Simulation summary

According to DFT-r2SCAN, LaCuGa3 (I4mm, #107) has an energy above the ground-state hull of 0.0 meV atom⁻¹, a crystal binding energy relative to isolated atoms of 3.88 eV per atom, a DOS at the Fermi level of 0.31 per eV per atom, an unenhanced Sommerfeld coefficient γ of 3.60 mJ/(mol K²) and a crystal density of 7.17 g/cc. Experiment gives it a Sommerfeld coefficient of 4.2 mJ/(mol K²) (from 2 to 7 K, from the heat capacity, on a polycrystal).
According to DFT-r2SCAN, LaCrS3 (Pnma, #62) has a heat capacity at constant volume (50 K) of 22.5 J/(mol K), a heat capacity at constant volume (100 K) of 62.5 J/(mol K), a heat capacity at constant volume (200 K) of 101.0 J/(mol K), a heat capacity at constant volume (298 K) of 113.0 J/(mol K), a heat capacity at constant volume (600 K) of 121.5 J/(mol K) and a heat capacity at constant volume (1000 K) of 123.5 J/(mol K).
At the PET-MAD, harmonic, on a structure that the potential relaxed and DFT didn't level, CsNa2YBi2 (Pbcm) shows an upper-to-lower edge frequency ratio of the lowest phonon band gap (machine-learning potential, 1 if no gap) of 1.1, a vibrational zero-point energy calculated with a machine learning force field of 18.0 meV atom⁻¹ and a MLIP vibrational entropy S_vib at 298 K of 286.8 J/(mol K).
At the PBEsol+DMFT level, RuCuAl3 (I4mm, #107) shows a linear specific heat coefficient γ of 3.115 mJ/(mol K²).
At the r2SCAN+rVV10 level, C26H20CoN10S2 (C2/m) shows a heat capacity at constant volume (50 K) of 124 J/(mol K), a heat capacity at constant volume (100 K) of 242 J/(mol K), a heat capacity at constant volume (200 K) of 407 J/(mol K), a heat capacity at constant volume (298 K) of 566 J/(mol K), a heat capacity at constant volume (600 K) of 938 J/(mol K) and a heat capacity at constant volume (1000 K) of 1174 J/(mol K).
At the PBEsol+DMFT level, CsVAs2Se7 (C2, #5) (with the lattice vectors of CsVAs2S7) shows a linear specific heat coefficient γ of 14.84 mJ/(mol K²).
At the PBEsol+DMFT level, WMoRu5Ir (Amm2, #38) shows a linear specific heat coefficient γ of 16.232 mJ/(mol K²).
At the DFT-r2SCAN level, SrPd4SbAs2 (P4/mmm, #123) shows an energy above the ground-state hull of 30 meV atom⁻¹, a crystal binding energy relative to isolated atoms of 3.98 eV per atom, a DOS at the Fermi level of 0.41 per eV per atom, an unenhanced Sommerfeld coefficient γ of 7.84 mJ/(mol K²), a crystal density of 8.26 g/cc and a SOC-corrected formation energy of -0.660 eV per atom.